When Ag₃AuTa₁₂O₃₂ (space group P222) is calculated with HSE06 hybrid DFT, the volume is 11.1 Å³/atom. When La₃Ni₃Sb₄ (space group I-43d) is calculated with r2SCAN meta-GGA, the volume is 23.3 Å³/atom. We ran DFT-LDA on rock-salt BaTe (space group Fm-3m) (-0.75% biaxial strain in the (001) plane) and found that its volume is 39.7 Å³/atom. As measured, unstrained BaTe (Fm-3m) has a volume of 42.62 Å³/atom (diffraction). When YGe₂ (space group P6/mmm) is calculated with MS2, the volume is 21.2 Å³/atom. We ran PET-OMat-S+D3(BJ) (machine-learned potential) on CH3Cl (space group Cmc21) (at 6 GPa) and found that its volume is 8.8 Å³/atom. When Ni₂CuBi₄ (space group Cmcm) is calculated with r2SCAN+rVV10, the volume is 22.7 Å³/atom. When Li₃PTeSe₃ (space group Cm) ((100) plane strained biaxially by +0.75%) is calculated with PET-MAD-S 1.6+D3(BJ) (machine-learned potential), the volume is 23.9 Å³/atom. When Mg₃RhAg₂ (space group P4/mmm) is calculated with HSE06 hybrid DFT, the volume is 17.2 Å³/atom. When NiSeO₃ (space group Pnma) ((001) plane strained biaxially by -3%) is calculated with HSE06 hybrid DFT (remark: not the ground state), the volume is 10.6 Å³/atom. When BeGaNS (space group R3m) is calculated with HSEsol, the volume is 12.4 Å³/atom. When a random alloy of YMg0.733Zn0.267 (space group Pm-3m) is calculated with r2SCAN meta-GGA, the volume is 26.3 Å³/atom. We ran DFT (PBEsol) on Bi₂Si₃O₉ (space group P6₃/m) ((10-10) plane strained biaxially by +1.5%) and found that its volume is 14.1 Å³/atom. When InGa₆P₇ (space group Imm2) is calculated with vdW-DF2, the volume is 23.1 Å³/atom. When ZrTa₃Si₂C₆ (space group P3m1) is calculated with r2SCAN meta-GGA, the volume is 13.3 Å³/atom. When TlCeO(PO₄) (space group C2/c) is calculated with r2SCAN meta-GGA, the volume is 16.1 Å³/atom. When Ag₂Ga₂SSe₃ (space group P1) (ordered P1 structure with 58% unlike-atom pairs) is calculated with PET-OMat-S (machine-learned potential), the volume is 25.1 Å³/atom. When Cu2SnO3 (space group P-1) is calculated with r2SCAN meta-GGA, the volume is 13.5 Å³/atom. We ran r2SCAN meta-GGA on ZnHgO₂ (space group C2/c) and found that its volume is 13.2 Å³/atom. We ran r2SCAN meta-GGA on Nb₅VMo₄ (space group P4/mmm) and found that its volume is 16.6 Å³/atom. We ran r2SCAN meta-GGA on Mo₃Co₂NiSi₃ (space group P3m1) (+1% [1-100] uniaxial strain) and found that its volume is 14.2 Å³/atom. We ran r2SCAN meta-GGA on Cu₂ZnSiSe₄ (space group I-42m) and found that its volume is 21.1 Å³/atom. We ran r2SCAN meta-GGA on LuCoH₆ (space group R-3m) ((0001) plane strained biaxially by +1.5%) and found that its volume is 7.1 Å³/atom. When K₂HfH₆ (space group P-62m) ((0001) plane strained biaxially by +1%) is calculated with r2SCAN meta-GGA, the volume is 12.7 Å³/atom. We ran r2SCAN meta-GGA on Y₆CoS₄ (space group Cmcm) and found that its volume is 22.6 Å³/atom.